DFT results

crystal  space group  theory  result  expt.
tetragonal TlCuSe₂  P4̄m2  PET-OMAD-S (machine-learned potential)  lowest zone-centre optic mode frequency (negative when imaginary) 47.21 cm⁻¹; average linear CTE at 300 K 7.868 ×10⁻⁶ K⁻¹; mean Gruneisen parameter ⟨γ⟩ (300 K) 0.825; C_P(T = 300 K) 96.88 J/(mol K); entropy at 298.15 K 170.76 J/(mol K)  TlCuSe2 (I-42d): standard entropy 176.1 J/(mol K) (298 K, EMF with Cu4RbCl3I2 solid electrolyte)
Ta2Nb5  I4/mmm  r2SCAN meta-GGA  energy above the hull (EAH) 2 meV/atom; cohesive energy (E_coh) 6.87 eV/atom; DOS(E_F) 1.32 per eV per atom; bare linear specific-heat coefficient γ_b 21.77 mJ/(mol K²); mass density 10.88 g/cm^3; energy of formation including the spin-orbit interaction -0.003 eV/atom  -